Computed values

hexagonal RuBr3 (ruthenium bromide) [P6_3/mcm, no. 193] by r2SCAN+rVV10 => on-site magnetic moment m_Ru 0.17 μ_B; vs lab value: RuBr3 (BiI3-type honeycomb, R-3): ordered moment 0.74 μB (for Ru, 3 K, neutron powder diffraction)
orthorhombic AgSbSBr2 [Cmcm, no. 63] by r2SCAN+rVV10 => energy above the convex hull 28 meV atom⁻¹, E_coh per atom 2.86 eV atom⁻¹, density 5.49 g/cc, E_form (SOC) -0.449 eV atom⁻¹
CsCl-type IrAl, Mo-on-Ir substitution, 25% Mo by rSCAN => density of states within about 0.4 eV of the Fermi energy 0.603 states/eV per atom
rhombohedral ordered Mg0.5Cd0.5Se [R3m, no. 160], interstitial H atom by r2SCAN+rVV10 with HSE06 band edges => E(+1/-1) - E_VBM 1.53 eV, E_CBM - E(+1/-1) 0.78 eV
tetragonal Ba2Ca2P2S [I4/mmm, no. 139] by r2SCAN+rVV10 => shortest Ca–S bond length 2.53 Å, shortest Ba–S bond length 3.06 Å, shortest Ba–P bond length 3.25 Å
triclinic Y2V2O7 (yttrium vanadium oxide) [P-1, no. 2], at 300 K by r2SCAN+U => frequency below which phonons contribute 50% of κL 57 cm-1, frequency below which phonons contribute 90% of κL 148 cm-1
trigonal PdCuSb2 (palladium copper antimonide) [P-3m1, no. 164] by r2SCAN => density of states within about 0.2 eV of the Fermi energy 0.403 states/eV per atom, polarization-averaged intraband plasma energy 6.657 eV, Drude plasma frequency for light polarized in the basal plane 6.977 eV, free-carrier plasma energy in the c direction 5.967 eV, (ρλ)_avg over directions 11.06 10⁻¹⁶ Ω m², in-plane ρλ product 10.24 10⁻¹⁶ Ω m²
V5W2Mo5 [C2/m] by r2SCAN => reflectance at 450 nm 57 %, reflectance at 550 nm 58 %, reflectance at 633 nm 60 %, reflectance at 650 nm 61 %
LaNi2(100) [Fd-3m]/CdSe(11-20) [P6_3mc] by r2SCAN+rVV10 => shortest nearest-neighbor distance across the interface 2.37 Å, interfacial dipole -1.79 eV
trigonal BiZrSbO6 [P-31c, no. 163] by r2SCAN => low-frequency dielectric constant 40.7
monoclinic MgCd2Cl6 (magnesium cadmium chloride) [C2/m, no. 12], freestanding sheet, 3 layers by r2SCAN+D3(BJ) => cleaving energy 0.21 J/m2
NaAlSnTeSe3 [P1], at 4 GPa by r2SCAN (remark: without LO-TO splitting) => highest Γ-point phonon frequency 399 cm-1
half-Heusler NbFeSb by revPBE => shear modulus of a randomly oriented polycrystal 78.2 GPa, aggregate Young's modulus 202 GPa, polycrystalline Poisson's ratio ν 0.290, elastic stiffness coefficient c11 300 GPa, elastic stiffness coefficient c12 89.5 GPa, elastic stiffness coefficient c13 89.5 GPa
BiCuSF2 [Cmcm], holes by r2SCAN + SOC => Seebeck coefficient S at T = 900 K and doping concentration 1e+18 cm⁻³ 794 μV/K, Seebeck coefficient S at T = 900 K and doping concentration 1e+19 cm⁻³ 596 μV/K, Seebeck coefficient S at T = 900 K and doping concentration 1e+20 cm⁻³ 399 μV/K, Seebeck coefficient S at T = 900 K and doping concentration 1e+21 cm⁻³ 211 μV/K
C, Sb–vacancy pair moving on the C sublattice, diamond-cubic, q = -1 by CCSD(T) embedded in RPA+ (remark: r2SCAN's barrier changed by -0.91 eV from the smaller supercell to the larger, so it may not be converged in the cell's size; r2SCAN's value in the smaller cell, where this and the later corrections are taken, differs from the larger cell's by 0.60 eV; HSE06's own value at that k-point differs by 0.70 eV from that with the cell's usual sampling, so the defect's levels disperse or its state differs; The program warned of gap_may_close; this method missed its lab check) => migration barrier in all three dimensions 10.24 eV
hexagonal Sr2Au2BiP (strontium gold bismuth phosphide) [P-6m2, no. 187] by r2SCAN+rVV10 => percentage of solar radiation absorbed by an opaque slab 57 %, daylight transmittance of a 10 nm film 23 %, width of the hyperbolic frequency range 0.13 eV, absorptive part ε2 of the interband dielectric function averaged from 800 to 2500 nm 7.8
rhombohedral ZnMn4F10 (zinc manganese fluoride) [R-3m, no. 166] by r2SCAN+U => V/N 11.3 Å3/atom
Ti(SeO3)2 [R3] by r2SCAN+rVV10 => titanium electric field gradient (Vzz) -2.11 ×10²¹ V/m², electric field gradient asymmetry η at the titanium nucleus 0.00, magnitude of e²qQ/h at the Ti site 12.6 MHz, maximum titanium nuclear quadrupole resonance (NQR) frequency 2.70 MHz
monoclinic Ca-Rh-Sn compound Ca8RhSn2 [C2/m, no. 12] by r2SCAN => interband imaginary permittivity ε″ at 0.5 eV 21, interband imaginary permittivity ε″ at 0.75 eV 24, interband imaginary permittivity ε″ at 1 eV 21, interband imaginary permittivity ε″ at 1.25 eV 19, interband imaginary permittivity ε″ at 1.5 eV 17, interband imaginary permittivity ε″ at 2 eV 16
BaSe(100) [Fm-3m]/CaZn2P2(0001) [P-3m1] by r2SCAN+rVV10 with HSE06 band edges => barrier height for holes going from BaSe to CaZn2P2 -1.44 eV, barrier height for electrons going from CaZn2P2 to BaSe -0.26 eV
orthorhombic NiFeO(PO4) [Pnma, no. 62] by r2SCAN+U with the gap of HSE06, with independent particles => film extinction coefficient at 248 nm 0.43, film refractive index at 248 nm 2.13
MAX-phase Nb2GaC, Zn-on-Ga substitution, 1 in 8 by vdW-DF-cx (remark: doubtful: it includes the strain energy of another functional's geometry) => substitutional energy 0.49 eV
monoclinic InGeI2Br [Cm, no. 8] by r2SCAN => CBM effective mass 0.44 m_0
CaCo2P2 [I4/mmm] by PBEsol => minority-spin electron-phonon coupling constant λ 0.22, transport e-ph coupling strength of minority-spin electrons 0.22